Calculated properties

Task: estimate the HSE06 result for tetragonal BaYMn2O5 in P4/nmm.
Answer: maximum absolute local magnetic moment on Mn (atomic-sphere integration) 3.93 Bohr magnetons
Experiment gives BaYMn2O5 (P4/nmm) an ordered moment of 3.91 μB (for Mn, powder neutron diffraction).

Q: What does HSE06 give for tetragonal Ag2NiVS4 in P-42m?
A: The maximum absolute local magnetic moment on Ni (atomic-sphere integration) is 1.00 Bohr magnetons and the maximum absolute local magnetic moment on V (atomic-sphere integration) is 0.47 Bohr magnetons.

Q: What does HSE06 give for monoclinic Ba6RhI3Br2 in C2/m?
A: The maximum absolute local magnetic moment on Rh (atomic-sphere integration) is 0.30 Bohr magnetons and the maximum absolute local magnetic moment on Ba (atomic-sphere integration) is 0.14 Bohr magnetons.

Q: What does HSE06 give for rhombohedral Y6AtO12 in R-3?
A: The maximum absolute local magnetic moment on O (atomic-sphere integration) is 0.14 Bohr magnetons.